According to SevenNet-l3i5 (machine-learned potential), As2 Ba1 Mg2 O8 [No. 148] has an E_f of -2.1 eV atom⁻¹.
At the DFT-r2SCAN level, Li1 Na1 Nb2 O4 [No. 164] shows an average on-site IFC (Na) of 89 N/m, an average on-site IFC (Li) of 46 N/m, an average on-site IFC (Nb) of 526 N/m and an average on-site IFC (O) of 214 N/m.
According to DFT-r2SCAN, strontium zincate [No. 62] has a Frohlich constant for electrons of 1.65, an electron polaron stabilization energy of 97 meV, a polaronic electron mass of 0.46 m₀, a dimensionless Fröhlich hole–phonon coupling constant of 5.49, a h⁺ polaron binding energy of 351 meV and an average longitudinal optical (LO) phonon energy of 58 meV.
According to r2SCAN+U, Cr1 Ga1 Mo1 O6 [No. 102] has an rms displacement of Ga along c at 298 K of 0.056 Å, a root-mean-square displacement of gallium perpendicular to the c axis at 298 K of 0.072 Å, an rms displacement of Cr along c at 298 K of 0.051 Å, a root-mean-square displacement of chromium perpendicular to the c axis at 298 K of 0.058 Å, an rms displacement of Mo along c at 298 K of 0.052 Å and a root-mean-square displacement of molybdenum perpendicular to the c axis at 298 K of 0.059 Å.
According to r2SCAN+rVV10, Cr3 Se2 Te1 [No. 194] has a density ρ of 6.02 g cm⁻³, a ΔE vs. competing phases of 61 meV per atom, a crystal binding energy relative to isolated atoms of 3.75 eV atom⁻¹ and a total density of states (TDOS) at EF of 0.36 per eV per atom.
At the HSE06+SOC level, n-type carriers in S2 Sb2 Te1 [No. 160] shows a max. power factor/τ (Seebeck magnitude ≥ 100 μV/K, T = 300 K) of 2.9 ×10¹⁰ W/(m K² s) and a max. power factor/τ (Seebeck magnitude ≥ 100 μV/K, T = 600 K) of 8.5 ×10¹⁰ W/(m K² s).
At the r2SCAN+rVV10 level, Na2LiZnBr5 [Cmc21] shows an a-axis electron effective mass of 0.25 m₀, an electron effective mass along c of 0.35 m₀ and an electron effective mass me* along the b direction of 0.70 m₀.
According to HISS, the (001) surface of Gd2SCl4 [C2/c] (10.3 Å film) has a surface EA of 3.9 eV.
According to DFT-r2SCAN, strontium chlorapatite (Sr5(PO4)3Cl) (T/K = 300) has a phononic part of the thermal conductivity for heat flow along the crystallographic a axis of 1.2 W/mK and a κL,b of 1.2 W/mK.
According to DFT-r2SCAN, Nb1 Ni2 Sn1 [No. 194] has a Ni-3d N(EF) per eV per Ni atom of 0.68, a Nb-4d N(EF) per eV per Nb atom of 1.01, a Sn-5s N(EF) per eV per Sn atom of 0.017 and a Sn-5p N(EF) per eV per Sn atom of 0.28.
At the r2SCAN with HSE06 band edges level, C_N in N3 V1 Zn2 [No. 36] (position 4a, x/a = 0, y/b = 0.35, z/c = 0.85) shows an E_ZPL (electron capture, initial charge 0) of 1.41 eV, a reorganisation energy λ for electron capture by a centre of charge 0 of 0.22 eV, an average phonon energy ⟨ħω⟩ for electron trapping at a defect of charge 0 of 65 meV and a photoluminescence peak energy for radiative recombination of a conduction-band electron with the defect in charge state 0 of 1.19 eV.
At the optB86b-vdW level, ilmenite nickel titanium trioxide [No. 148] shows a calculated electronic band gap of 1.1 eV.
At the DFT-r2SCAN level, K2Mn2C12O12·2H2O [No. 14] shows a G-modulus of 13 GPa and a Young's modulus of 35 GPa.
At the DFT-r2SCAN level, D03 Fe3Ge (+1.2% uniaxial deformation along [111]) shows a magnetic moment of 1.8 Bohr magnetons per atom. In experiments on unstrained Fe3Ge (Fm-3m), the saturation moment per atom is 1.323 μB (saturation magnetisation).
According to DFT-HSE06, Cs2 Te2 Zn1 [No. 132] has a calculated electronic band gap of 2.8 eV.
According to DFT-PBEsol, ordered Ba0.5Ca0.5Si2 [No. 119] has a volume of 22 Å^3/atom.